Laboratory data

compound	cell volume (measured)
Mg3P2 (D5_3 (bixbyite type), Ia-3, Z = 16, diffraction)	1745 Å³, or 21.82 Å³ per atom
Ru (hcp, P63/mmc, 2 atoms per cell, 298 K)	27.22 Å³, or 13.61 Å³ per atom
Zr (α, hcp, P63/mmc, 2 atoms per cell, 298 K)	46.59 Å³, or 23.30 Å³ per atom
Ag2O (cuprite type, Pn-3m, Z = 2)	106.1 Å³, or 17.68 Å³ per atom
CdCr2O4 (spinel, Fd-3m, 56 atoms per cell)	628.8 Å³, or 11.23 Å³ per atom
DyFe4P12 (filled skutterudite, Im-3, 34 atoms per cell)	472.6 Å³, or 13.90 Å³ per atom
Ba2CoH6O6 (P21/c, Z = 2, 298 K, diffraction)	321.8 Å³, or 10.73 Å³ per atom
HfSe2 (octahedral coordination, P-3m1, 3 atoms per cell)	74.93 Å³, or 24.98 Å³ per atom
Mn4Nb2O9 (P-3c1, 30 atoms per cell, powder, 295 K, X-ray diffraction)	351.5 Å³, or 11.72 Å³ per atom
CuAgSe (eucairite, P4/nmm, 6 atoms per cell)	104.2 Å³, or 17.37 Å³ per atom
Mg6Cu16Si7 (Fm-3m, Z = 4)	1581 Å³, or 13.63 Å³ per atom
Sr2MoO4 (K2MgF4 type, I4/mmm, Z = 2)	197.3 Å³, or 14.09 Å³ per atom
Na3CoN6O12 (R-3, hexagonal axes, Z = 3, 10 K, diffraction)	772.4 Å³, or 11.70 Å³ per atom
BN (P63/mmc, Z = 2, diffraction)	36.17 Å³, or 9.04 Å³ per atom
Fe3O4 (Fd-3m, 56 atoms per cell, diffraction)	591.4 Å³, or 10.56 Å³ per atom
Ce2C3 (body-centred cubic, I-43d, Z = 8)	602.9 Å³, or 15.07 Å³ per atom
Nd2Sn2O7 (Fd-3m, Z = 8, polycrystal, X-ray diffraction)	1184 Å³, or 13.45 Å³ per atom
In3Au7 (P-3, Z = 6, diffraction)	1100 Å³, or 18.33 Å³ per atom
Mg3Hg (DO18, P63/mmc, Z = 2)	177.7 Å³, or 22.21 Å³ per atom
SbCl3F2 (I4, 48 atoms per cell, diffraction)	1195 Å³, or 24.89 Å³ per atom
CdCO3 (R-3c, hexagonal axes, 30 atoms per cell, diffraction)	341.7 Å³, or 11.39 Å³ per atom
Cs2NaLuCl6 (Fm-3m, Z = 4, X-ray powder diffraction)	1210 Å³, or 30.24 Å³ per atom
CoSb (NiAs type (B8), P63/mmc, 4 atoms per cell)	67.66 Å³, or 16.92 Å³ per atom
Na2Ca3Si6O16 (P-1, Z = 2, diffraction)	699.3 Å³, or 12.95 Å³ per atom
C7H4S (P21/c, Z = 4, 293 K, diffraction)	553.5 Å³, or 11.53 Å³ per atom
Na2MnCl4 (Pbam, 14 atoms per cell, diffraction)	317.3 Å³, or 22.66 Å³ per atom
BaU6O23 (Pna21, 120 atoms per cell, diffraction)	2602 Å³, or 21.69 Å³ per atom
Ga2O3 (R-3c, hexagonal axes, 30 atoms per cell)	288.9 Å³, or 9.63 Å³ per atom
PrCd3 (BiF3 (D0_3) type, Fm-3m, 16 atoms per cell, structure type presumed)	373.2 Å³, or 23.33 Å³ per atom
C10H10N2O (P-1, Z = 2, 173 K, diffraction)	428.3 Å³, or 9.31 Å³ per atom
BPH4NO4F (P213, Z = 4, 293 K, diffraction)	437.5 Å³, or 9.11 Å³ per atom
Cr5Ge3 (tetragonal, I4/mcm, Z = 4)	423.3 Å³, or 13.23 Å³ per atom